r2SCAN+rVV10 predicts that C26H24Cl2CoN4O8 [P-1] has a mean spins with what they induce (Co) of 3 μB.

r2SCAN+rVV10 predicts that C13H19NO3 [P2_1] has an elastic constant (C46) of -1.5 GPa.

When LiF (Fm-3m) is measured, the refractive index is 1.392 (at 632.8 nm) and the electronic permittivity is 1.92 (rock salt). r2SCAN shifted to the HSE06 gap predicts that rock-salt LiF has a refractive index at long wavelengths of 1.39, an electronic permittivity of 1.92, a refractive index at 589 nm of 1.39, a Abbe number of 140, an onset of direct absorption at 1 per μm of 11.67 eV and a computed onset above band gap of 0.00 eV.

r2SCAN gives Ba2PtSn2 [C2/m] a colour CIELAB (L*) of 70, a colour CIELAB (a*) of 0.00, a colour CIELAB (b*) of -3 and a colour CIELAB (C*) of 3.

r2SCAN with HSE06 band edges predicts that a substitutional nitrogen impurity at the oxygen site in KTaP2O6(P2O7) [P2_12_12_1] (crystallographic site 4a located at 0.01, 0.27, 0.51) has a transition level above valence band (0/-1) of 2.17 eV and a transition level below conduction band (0/-1) of 3.26 eV.

PBEsol+D3(BJ) predicts that Na2AgCl3 [Immm] (under biaxial strain of +2% in the (001) plane, other dimensions fixed) has a computed smallest direct gap of 2.825 eV.

r2SCAN gives Hf4PdAu [P4/mmm] a shear modulus of 57 GPa and a Young's modulus of 150 GPa.

r2SCAN with HSE06 band edges gives K on Ba's site in Ba3Te2O9 [P63/mmc] (site 4f at 1/3 2/3 0.56) (remark: further charges may be stable) a transition level above valence band (0/-1) of 0.86 eV and a transition level below conduction band (0/-1) of 3.63 eV.

Experiment gives SmFeO3 (Pnma) a formation enthalpy of -1367 kJ/mol (compiled experimental thermochemistry). rVV10 predicts that orthoferrite SmFeO3 [Pnma] has a formation energy of -2.58 eV per atom.

r2SCAN+U predicts that AgNiF6 [R-3] has a rms displacement at 298 K (Ag, c) of 0.087 Å, a rms displacement at 298 K (Ag, perpendicular to c) of 0.086 Å, a rms displacement at 298 K (Ni, c) of 0.085 Å, a rms displacement at 298 K (Ni, perpendicular to c) of 0.086 Å, a rms displacement at 298 K (F, c) of 0.125 Å and a rms displacement at 298 K (F, perpendicular to c) of 0.116 Å.

SevenNet-0 (machine-learned potential) predicts that Ni7Sn [P-6m2] (-3.6% biaxial strain in the (0001) plane, other dimensions held) has an energy relative to the unstrained cell of 46.82 meV/atom and a mean in-plane stress, positive in tension of -19.51 GPa.

r2SCAN+rVV10 and r2SCAN gives Sr2ZnSb2 [Cmc2_1] an elastic constant (C44) of 18.0 GPa, an elastic constant (C55) of 30.1 GPa and an elastic constant (C66) of 35.0 GPa.

r2SCAN predicts that Mg3Ag5 [Cmmm] has an electrons per atom (filled shells, Ag 4d) of 9.9 and a band centre from the Fermi level (filled shells, Ag 4d) of -5.21 eV.

r2SCAN+U predicts that GeVO4 [I41md] has a gap slope with pressure of 0.1 meV/GPa, a computed gap slope with log volume of -0.02 eV, a computed least direct gap slope with log volume of -0.10 eV, a log moment slope with log volume of 0.54 and a hydrostatic bulk modulus of 256 GPa.

r2SCAN gives Nb6FePd [I4/mmm] a magnetic moment of 0.00 μB per atom.

r2SCAN+rVV10 gives a FeNi3(111) [Pm-3m]/Al5C3N(0001) [P6_3/mmc] stack a shortest distance across of 2.19 Å and an interface dipole of 1.87 eV.